Computed values

Experiment gives TaNi2 (I4/mmm) a volume of 13.11 Å³/atom (diffraction). r2SCAN predicts that TaNi2 (Fd-3m) has a volume of 12.7 Å³ per atom.

r2SCAN gives LiTiSi (P4/nmm) a volume of 14.9 Å³ per atom.

Experiment gives TaS2 (Fmm2) a volume of 35.06 Å³/atom (diffraction). r2SCAN+rVV10 predicts that TaS2 (C2/m) has a volume of 20.0 Å³ per atom.

r2SCAN predicts that CrNiB2 (Amm2) has a volume of 8.1 Å³ per atom.

HSE06 gives ZnAlSbSe (R3m) a volume of 26.4 Å³ per atom.

r2SCAN predicts that TiRu2Zn (Fm-3m) has a volume of 13.8 Å³ per atom.

r2SCAN gives SrNdNi2 (R3m) a volume of 26.7 Å³ per atom.

In experiments on PtS (P42/mmc) at ambient pressure, the volume is 18.36 Å³/atom (diffraction). PBE gives PtS (P42/mmc) (at 7.5 GPa) a volume of 18.0 Å³ per atom.